MgGeN₂ in R3̄m, +1.6% uniaxial strain along [0001]
functional: DFT-PBEsol
a-axis lattice constant: 2.961 Å
lattice constant c: 15.16 Å
mass per unit volume: 5.406 g/cc
mean distance to the closest neighbouring atom: 2.087 Å
minimum first-shell coordination distance d_min of N: 2.044 Å
maximum distance from N to its first-shell neighbors: 2.214 Å
measured: unstrained MgGeN2 (Pna21): density = 4.41 g/cm³ (X-ray density, X-ray powder diffraction)

AuScGeTe3 in R3m
functional: r²SCAN+rVV10
magnetic moment per atom: 0.00 μ_B/atom

wurtzite BeO in P63mc, at 10 GPa
functional: WC
calculated VBM–CBM gap: 7.92 eV
measured: BeO (P63mc) at ambient pressure: band gap = 10.6 eV

2H-AgGaO₂ in P6₃/mmc
functional: GW (G0W0@PBE)
calculated minimum vertical band gap: 3.163 eV
measured: AgGaO2 (β, Pna21): band gap = 2.1 eV

LiIrPtAl in F4̄3m
functional: DFT-PBEsol
ρ(300 K) for 8 nm × 8 nm wire: 11.8 μΩ-cm

B2 ScPt in Pm3̄m
functional: DFT-r2SCAN
lowest plasma energy ħω_p over all polarisations: 7.44 eV
solar absorptivity of a planar surface: 34 %
−ε1/ε2 at 633 nm: 0.98
spectral reflectance at 633 nm: 64 %
luminous transmittance in daylight (10 nm film): 57 %

CaMn₂As₂ in P3̄m1
functional: DFT-r2SCAN
electron density-of-states effective mass: 2.95 mₑ
effective electron mass mn* in the direction of lowest mass: 0.98 mₑ
electron effective mass in the heaviest direction: 1.11 mₑ
energy separation to the next conduction band at the CBM: 1.03 eV
hole DOS mass: 0.88 mₑ
hole effective mass in the lightest direction: 0.34 mₑ

chalcopyrite CuInSe₂ in I4̄2d
functional: r²SCAN+rVV10
volume per atom: 24.2 A^3/atom
measured: volume = 24.24 Å³/atom (diffraction)